Calculated properties

* In3AsSe3 (Cmc21): r2SCAN+rVV10 cell volume per atom 28.5 Å3/atom
* Ba2Mg4PtHg3 (P4mm, no. 99): DFT-r2SCAN cell volume per atom 26.8 Å3/atom
* shandite-type Ni3Sn2S2 (R-3m, no. 166): DFT-PBEsol cell volume per atom 15.8 Å3/atom [experiment: volume 16.25 Å³/atom (diffraction)]
* YCo2B2C (I4/mmm, no. 139): DFT-PBE cell volume per atom 10.7 Å3/atom
* CaZn2Sb2 (P-3m1, no. 164): DFT-PBE cell volume per atom 26.1 Å3/atom [experiment: volume 25.50 Å³/atom (diffraction)]
* trifluorophosphine oxide (Pnma, no. 62): r2SCAN+D4 cell volume per atom 15.6 Å3/atom
* TaTiW2 (P4/mmm, no. 123): MACE-MPA-0 (machine-learned potential) cell volume per atom 16.6 Å3/atom
* C54-titanium disilicide, P = 4 GPa: DFT (LDA) cell volume per atom 13.2 Å3/atom [experiment: TiSi2 (Fddd) at ambient pressure: volume 14.14 Å³/atom (diffraction)]